Computed values

Formula	Symmetry	Case	Method	Remark	Result	experiment
cubic AlAs	-	Ge substituting for As	DFT-HSE06	-	transition level above valence band (+1/0) 0.13 eV; transition level below conduction band (+1/0) 1.96 eV; transition level above valence band (0/-1) 0.52 eV; transition level below conduction band (0/-1) 1.58 eV	-
Ba2PtGa	P21/m	-	DFT-r2SCAN	-	elastic constant (C44) 0.7 GPa; elastic constant (C55) 11.8 GPa; elastic constant (C66) 5.8 GPa; elastic constant (C15) 2.8 GPa; elastic constant (C25) -2.3 GPa; elastic constant (C35) -1.3 GPa	-
C10H8Cl2Cu2N2	P-1	-	r²SCAN+rVV10 shifted to the HSE06 gap	-	refractive index at long wavelengths 1.93; electronic permittivity 3.71; refractive index at 589 nm 2.02; birefringence at long wavelengths 0.411; birefringence at 589 nm 0.474; onset of direct absorption at 1 per μm 3.13 eV	-
PbEu2SnTe4	P4/mmm	-	r²SCAN+rVV10	-	energy above hull 12 meV/atom; cohesive energy 3.84 eV/atom; density 6.95 g/cm³; formation energy with spin-orbit coupling -1.141 eV/atom	-
CoCuSn4	P4/mmm	-	PET-OMat-S (machine-learned potential)	without LO-TO splitting	highest zone-center phonon frequency 166 cm⁻¹	-
RbLiSnCl4	P21/m	-	r²SCAN+rVV10	-	nearest neighbours (Li–Cl) 2.24 Å; nearest neighbours (Sn–Cl) 2.64 Å; nearest neighbours (Rb–Cl) 3.19 Å	-
hexagonal Gd2O3	-	-	DFT-r2SCAN	-	Neel temperature 3.6 K; mean field temperature 9.2 K; Curie Weiss temperature -29 K; magnon bandwidth 1.4 meV; fastest magnon speed 0.58 km/s; slowest magnon speed 0.08 km/s	Gd2O3 (Ia-3): Curie-Weiss temperature -17 K; Gd2O3 (cubic, Ia-3): Néel temperature 1.6 K (approximate)
a-Si–Zn–Zr–O (23.1 at.% Si, 8.3 at.% Zn, 4.7 at.% Zr and 63.9 at.% O)	-	-	r²SCAN+rVV10	a learned potential made the glass; this method failed its lab check; its conductivities tend to be low	Allen-Feldman thermal conductivity at 300 K 0.729 W/(m K); thermal diffusivity at 300 K 0.374 mm²/s	-
Ba2CaGa2P4	C2/m	-	r²SCAN+rVV10 and r²SCAN	-	electron Frohlich coupling 0.740; electron polaron binding 23 meV; electron polaron mass 0.37 m_e; mean longitudinal polar phonon 31 meV	-
CaCoRuC2	I-4m2	-	DFT-r2SCAN	-	mean Bader basin volume (Ca) 13.3 Å³; mean Bader basin volume (Co) 10.5 Å³; mean Bader basin volume (Ru) 14.2 Å³; mean Bader basin volume (C) 13.1 Å³	-
interface between NbPd3 and GaN (000-1)	-	-	DFT-r2SCAN	-	interface energy 1.55 J/m²	-
shandite-type Ni3Sn2S2	R-3m	-	DFT-r2SCAN	-	bulk modulus 82 GPa	-